LaP3O9 (C2221); r2SCAN meta-GGA; volume: 14.0 Å³ per atom [measured: volume = 13.90 Å³/atom (diffraction)]
Pr2SiO4(CN2) (P-1), (001) surface, ending in ON over Pr; r2SCAN meta-GGA; surface energy: 0.68 J/m²
Mg2TeS4 (Fdd2); r2SCAN meta-GGA; volume: 21.6 Å³ per atom
Ti2WS2Se4 (P3m1); r2SCAN+D3(BJ) (remark: doubtful); lattice constant c: 19.50 Å
rhombohedral Sr2Hf7O16 (R-3, No. 148); r2SCAN meta-GGA; volume: 12.5 Å³ per atom
trigonal GaAl3As4 (P3m1, No. 156); r2SCAN meta-GGA; energy of formation: -0.58 eV per atom
hexagonal CaNiO3 (P6_3mc, No. 186); GGA-PBEsol; calculated smallest direct gap: 1.339 eV
trigonal AgAuNb2S4 (P-3m1, No. 164); r2SCAN meta-GGA; states at the Fermi level per eV per atom of its element (Ag 4d): 0.004; states at the Fermi level per eV per atom of its element (Au 5d): 0.006; states at the Fermi level per eV per atom of its element (Nb 4d): 0.19; states at the Fermi level per eV per atom of its element (S 3p): 0.017
monoclinic LaPd3Au9 (C2/m, No. 12); r2SCAN meta-GGA; nearest neighbours (Pd–Au): 2.70 Å; nearest neighbours (Au–Au): 2.73 Å; nearest neighbours (La–Au): 3.17 Å
O-on-As substitutional defect at the interface of Al0.25Ga0.75As on (001)-oriented GaAs, 1.56×10¹⁴ cm⁻²; r2SCAN meta-GGA; energy relative to the main interface site (in place of As, in the interior of GaAs): 0.53 eV; energy relative to the main interface site (in place of As, in the eighth atomic layer of GaAs): 0.53 eV; energy relative to the main interface site (in place of As, in the fourth atomic layer of GaAs): 0.54 eV; energy relative to the main interface site (in place of As, in the second atomic layer of GaAs): 0.54 eV; energy relative to the main interface site (in place of As, in the first atomic layer of Al0.25Ga0.75As): 0.00 eV; energy relative to the main interface site (in place of As, in the interior of Al0.25Ga0.75As): 0.01 eV
cubic CeSn3 (Pm-3m, No. 221); r2SCAN meta-GGA; calculated band gap with spin-orbit coupling: 0.00 eV [measured: band gap = 0 eV (a metal, no gap)]
orthorhombic V5Al (1 0 0) (Cmmm, No. 65), thickness t = 6.4 Å; r2SCAN meta-GGA; mean distance to the nearest neighbour: 2.520 Å; distance between the film's outermost nuclei: 4.402 Å; shortest distance between two atoms: 2.464 Å
TiWNiAl (F-43m); optPBE-vdW; elastic Debye temperature: 295.7 K
rhombohedral WSiP3 (R-3m, No. 166); rev-vdW-DF2; shear modulus: 42.3 GPa; Young's modulus: 104 GPa
orthorhombic GaAl2N3 (Immm, No. 71), -1.5% (010) biaxial strain; MACE-MPA-0 (machine-learned potential); volume: 8.7 Å³ per atom
MgBeB4C4 (Cm), (010) surface; r2SCAN meta-GGA; surface ionization energy: 4.78 eV
monoclinic Cs5Sb2Br12 (C2/m, No. 12); r2SCAN+rVV10; field gradient Vzz (Sb): -1.25 ×10²¹ V/m²; field gradient's asymmetry (Sb): 0.17; quadrupole coupling size (Sb): 16.4 MHz; highest NQR line (Sb): 4.89 MHz
H5NCl2 (Imm2); PBEsol+D3(BJ); lowest optical phonon at the zone centre (negative if imaginary): 90.00 cm⁻¹
low-cristobalite GaPO4, hole transport; r2SCAN+SOC (remark: The holes are so heavy that they may hop rather than move in bands, which the calculation assumes); highest power factor over relaxation time (300 K): 16 ×10¹⁰ W/(m K² s); highest power factor over relaxation time (600 K): 16 ×10¹⁰ W/(m K² s); highest power factor over relaxation time (900 K): 15 ×10¹⁰ W/(m K² s)
orthorhombic Y3Ir3Zn (Cmcm, No. 63); PBEsol with the coupling to phonons; Sommerfeld coefficient γ: 15.07 mJ/(mol K²)
rhombohedral Bi8Se9 (R-3m, No. 166); r2SCAN+rVV10; percent change of axes for 1 percent of volume (a): 0.14; percent change of axes for 1 percent of volume (c): 0.72
HfPd9Zn2 (P4/mmm); r2SCAN meta-GGA; resistivity times mean free path along worst axis: 16.1 ×10⁻¹⁶ Ω m²
tetragonal Ru2ZnSi2 (P4/mbm, No. 127); r2SCAN meta-GGA; interband ε2 (3 eV): 9.0; interband ε2 (5 eV): 11
rhodochrosite (MnCO3) (R-3c, No. 167); r2SCAN+U; field gradient Vzz (Mn): -1.33 ×10²¹ V/m²; field gradient's asymmetry (Mn): 0.00; quadrupole coupling size (Mn): 10.6 MHz; highest NQR line (Mn): 3.18 MHz; field gradient Vzz (C): 2.90 ×10²¹ V/m²; field gradient's asymmetry (C): 0.00
orthorhombic Cm2(CN2)NCl (Cmmm, No. 65); r2SCAN meta-GGA; energy above hull: 0.0 meV/atom; cohesive energy: 5.86 eV/atom; density: 8.33 g/cm³; net moment: 0.00 μB per formula unit; formation energy with spin-orbit coupling: -1.437 eV/atom
hexagonal Sc3PdAu2In3 (P-62m, No. 189); r2SCAN meta-GGA; percent change of axes for 1 percent of volume (a): 0.18; percent change of axes for 1 percent of volume (c): 0.64
rhombohedral In3Ga4Sb3As4 (R3m, No. 160); r2SCAN meta-GGA; volume: 27.9 Å³ per atom
triclinic Mn2FeWO6 (0 0 1) (P1, No. 1), Mn termination above 3 O, from the bulk band edges; HSE06 hybrid DFT; surface ionization energy: 6.22 eV
trigonal Ru4RhNi (P3m1, No. 156); r2SCAN meta-GGA; density of states within about 0.2 eV of the Fermi level: 0.986 states/eV per atom
Na5LiCo2(CO3)2(PO4)2 (P1); r2SCAN+U; electron density of states mass: 24 m_e; effective density of conduction states at 300 K: 2.9e+21 per cm³; distance to the next conduction band of its spin: 0.20 eV; hole density of states mass: 18 m_e; effective density of valence states at 300 K: 1.9e+21 per cm³; distance to the next valence band of its spin: 0.12 eV
magnesioferrite (MgFe2O4); DFT-LDA (remark: not the ground state); net moment: 1.11 μB per atom [measured: saturation moment per atom = 0.157 μB (spinel, extrapolated to 0 K)]
Ba3Au2Sn4 (C2/m); r2SCAN meta-GGA; reflectance (450 nm): 39 %; reflectance (550 nm): 42 %; reflectance (633 nm): 44 %; reflectance (650 nm): 44 %